First-principles data

According to r²SCAN+rVV10, ferroelectric orthorhombic ZrO<sub>2</sub>(100) with a Hf(10-10) overlayer (remark: this method failed a lab check: work of separation) has an ideal work of separation (W<sub>sep</sub>) of 2.56 J m-2.

In experiments on NaC3H2O3N3·H2O (P-1), the volume is 9.97 Å³/atom (296 K, diffraction). At the r²SCAN+rVV10 level, NaC<sub>3</sub>H<sub>2</sub>O<sub>3</sub>N<sub>3</sub>·H<sub>2</sub>O (#2) shows a volume of 9.4 Å³ per atom.

According to r²SCAN+rVV10 with HSE06 band edges, Ni(111) on Ti-ended PbTiO3(100) (tetragonal perovskite structure) has a Schottky barrier Φ<sub>n</sub> of 0.955 eV.

According to r2SCAN meta-GGA, V<sub>2</sub>Zr<sub>2</sub>GeSi (#99) has an elastic constant C<sub>11</sub> of 196 GPa, an elastic constant C<sub>12</sub> of 150 GPa, an elastic constant C<sub>13</sub> of 73.8 GPa, an elastic constant C<sub>33</sub> of 312 GPa, an elastic constant C<sub>44</sub> of 106 GPa and an elastic constant C<sub>66</sub> of 154 GPa.

At the r²SCAN+U level, BiFeAs<sub>2</sub>O<sub>8</sub> (#119) shows a per-atom electron population of the occupied As(4s) states of 0.5, a centre of gravity of the occupied As 4s states with respect to the top of the valence band of -9.53 eV, a per-atom electron population of the occupied As(4p) states of 1.2, a centre of gravity of the occupied As 4p states with respect to the top of the valence band of -5.67 eV, a per-atom electron population of the occupied O(2p) states of 5.0 and a centre of gravity of the occupied O 2p states with respect to the top of the valence band of -3.53 eV.

At the r2SCAN meta-GGA level, ClHoMoO4 (C2/m) (at 300 K) shows a wavenumber below which vibrational modes carry 50% of the heat current of 46 cm-1 and a wavenumber below which vibrational modes carry 90% of the heat current of 205 cm-1.

At the r²SCAN+rVV10 level, a random solid solution of Pb<sub>0.244</sub>Sr<sub>0.756</sub>Se (#225) shows an enthalpy of mixing of 5.3 meV atom⁻¹, an interaction parameter Ω of 0.057 eV per shared site, a density of 5.40 g/cm3 and a relative volume deviation from Vegard's law of 0.2 %.

According to r²SCAN+rVV10, MnNi<sub>2</sub>Se<sub>6</sub> (#12) has a calculated energy gap of 0.00 eV.